Crystal & Symmetry & Theory & Vibrationally corrected r²SCAN volume at 300 K [Å3/atom] & expt. \\
\hline
perovskite gadolinium scandate & - & r2SCAN, at 300 K with vibrations & 12.64 & volume 12.47 Å³/atom (diffraction) \\
BeSeO$_4$ (beryllium selenate) & I$\bar{4}$, #82 & r2SCAN+rVV10, at 300 K with vibrations & 12.69 & - \\
Hf2Co2SnSb & P-4m2 & r2SCAN, at 300 K with vibrations & 18.69 & - \\
SrSiO3 & Pm-3m & r2SCAN, at 300 K with vibrations & 9.94 & SrSiO3 (C2/c): volume 14.92 Å³/atom (293 K, diffraction) \\
hexagonal Pd$_2$Ge & - & r2SCAN, at 300 K with vibrations & 15.25 & - \\
Ca$_2$Pd$_3$O$_8$ & C2/m, #12 & r2SCAN, at 300 K with vibrations & 12.86 & - \\
NiGe$_2$O$_6$ & P4$_2$/mnm, #136 & r2SCAN, at 300 K with vibrations & 9.20 & - \\